DFT results

- CrB-type ScSi: r²SCAN atomic volume 18.1 Å³ per atom
- TaPd3Pt4 (I4/mmm): r²SCAN atomic volume 15.3 Å³ per atom
- TiNb2Fe2Pd (I4mm): r²SCAN atomic volume 14.4 Å³ per atom
- LaRuRhB2 (F222): r²SCAN atomic volume 15.1 Å³ per atom
- TaNb4V (P4/mmm, tetragonal): r²SCAN atomic volume 17.5 Å³ per atom
- YGa3Al2 (P-3m1, trigonal): PBEsol atomic volume 18.2 Å³ per atom
- La3Cu4Zn4 (Immm, orthorhombic): r²SCAN atomic volume 20.2 Å³ per atom
- Au3In (I4/mmm, tetragonal): SOGGA atomic volume 17.6 Å³ per atom; vs lab value: Au3In (Pmmn): volume = 17.98 Å³/atom (diffraction)
- MgAg6Ga (P-1, triclinic): r²SCAN atomic volume 18.0 Å³ per atom
- Sr2InMoO6 (P21/c, monoclinic): r²SCAN+U atomic volume 13.3 Å³ per atom
- AuGe(PO4)2 (C2/m): r²SCAN atomic volume 12.0 Å³ per atom
- LiCuO2 (C2/m, monoclinic): r²SCAN atomic volume 9.3 Å³ per atom
- SrPdSi (P-6m2, hexagonal): r²SCAN atomic volume 23.6 Å³ per atom
- CaYCuSi3 (Fmmm, orthorhombic): r²SCAN atomic volume 19.4 Å³ per atom
- ZnLaYAl (F-43m, cubic): MACE-MPA-0 (machine-learned potential) atomic volume 25.2 Å³ per atom
- Zn(C2NF3)2(AsF6)2 (P21/c, monoclinic): r²SCAN+rVV10 atomic volume 13.1 Å³ per atom
- Ge4Sn2S4TeSe (Cm, monoclinic), -0.5% (001) biaxial strain: PET-MAD-S 1.6 (machine-learned potential) (remark: doubtful: it relaxed to a cell whose proportions differ from the given one's by over 8%) atomic volume 24.5 Å³ per atom
- Cs3Pm2DySe6 (C2/m, monoclinic): r²SCAN+rVV10 atomic volume 33.0 Å³ per atom
- LaAu3Ga2 (C2/m, monoclinic): r²SCAN atomic volume 20.4 Å³ per atom
- BaAl2S4 (I422, tetragonal): optB88-vdW atomic volume 25.9 Å³ per atom
- SrGa (Cmcm, orthorhombic): r²SCAN atomic volume 31.3 Å³ per atom
- Ba2CdB2O6 (C2/m), +2% uniaxial strain along [010]: LDA atomic volume 13.0 Å³ per atom
- MgHf2O5 (Cmcm): PET-OMat-S+D3(BJ) (machine-learned potential) atomic volume 13.2 Å³ per atom
- Y2FeCoGe4 (C2, monoclinic), Amm2 ordering: PBEsol atomic volume 17.3 Å³ per atom
- ErBiW2O9 (Pnma): r²SCAN atomic volume 13.6 Å³ per atom; vs lab value: volume = 13.79 Å³/atom (293 K, diffraction)
- ZrRhZn (P-62m, hexagonal): r²SCAN atomic volume 16.7 Å³ per atom
- Ti6TaIn3 (P21/m, monoclinic): r²SCAN atomic volume 18.5 Å³ per atom
- Rb2Ag2MgBr6 (C2/m, monoclinic): r²SCAN+rVV10 atomic volume 31.1 Å³ per atom
- KTlIn2I8 (I-4m2, tetragonal): r²SCAN+rVV10 atomic volume 48.8 Å³ per atom
- Ni3Cd2In (P6/mmm, hexagonal): r²SCAN atomic volume 16.9 Å³ per atom
- BaCdBO3F (P-6, hexagonal): SevenNet-l3i5 (machine-learned potential) atomic volume 15.6 Å³ per atom
- PdPtSb6 (C2/m): r²SCAN+rVV10 atomic volume 26.5 Å³ per atom